HSE06 run on rhombohedral CaSrICl₃ (space group R3m, no. 160) finished: computed smallest valence-to-conduction band gap at the same k-point = 5.425 eV
DD-PBE0 run on orthorhombic SnHg₂Cd₂S₅ (space group Imm2, no. 44) finished: computed smallest valence-to-conduction band gap at the same k-point = 1.109 eV
HSE06 run on orthorhombic Nb₃SbO₈F₄ (space group Pmm2, no. 25) finished: computed smallest valence-to-conduction band gap at the same k-point = 3.544 eV
HSE06 run on Zr3TiO8 (space group I-42m), +1.6% biaxial strain in the (001) plane, other dimensions held finished: computed smallest valence-to-conduction band gap at the same k-point = 5.106 eV
r²SCAN+D3(BJ)-ATM run on orthorhombic Ag₂InF₅ (space group Immm, no. 71) finished: computed smallest valence-to-conduction band gap at the same k-point = 1.344 eV
HSE06 run on monoclinic Hg₂As₃Br (100) (space group C2/c, no. 15), 8.0 Å film finished: computed smallest valence-to-conduction band gap at the same k-point = 2.270 eV
HSE06 run on rhombohedral ordered In₀.₇₅Al₀.₂₅P (space group R3m, no. 160), +1.5% shear strain between [11-20] and [0001] finished: computed smallest valence-to-conduction band gap at the same k-point = 1.898 eV; vs experiment: In0.75Al0.25P (alloy, P63mc): band gap 2.05 eV (nanostructure, 300 K, cathodoluminescence)
HSE06 run on GaAl4N5 (space group I-4), at 2.5 GPa finished: computed smallest valence-to-conduction band gap at the same k-point = 4.958 eV
HSE06 run on MgHg2ZnTe4 (space group P3m1) finished: computed smallest valence-to-conduction band gap at the same k-point = 0.923 eV
HSE06 run on Ca2HgO2Cl2 (space group C2/m) finished: computed smallest valence-to-conduction band gap at the same k-point = 5.262 eV
HSE06 run on Al3PAsSb (space group C2221), (110) surface, 11.0 Å film finished: computed smallest valence-to-conduction band gap at the same k-point = 1.067 eV
rVV10 run on triclinic C₆H₁₆O₄P₂ (space group P1̄, no. 2), at 4 GPa finished: computed smallest valence-to-conduction band gap at the same k-point = 3.937 eV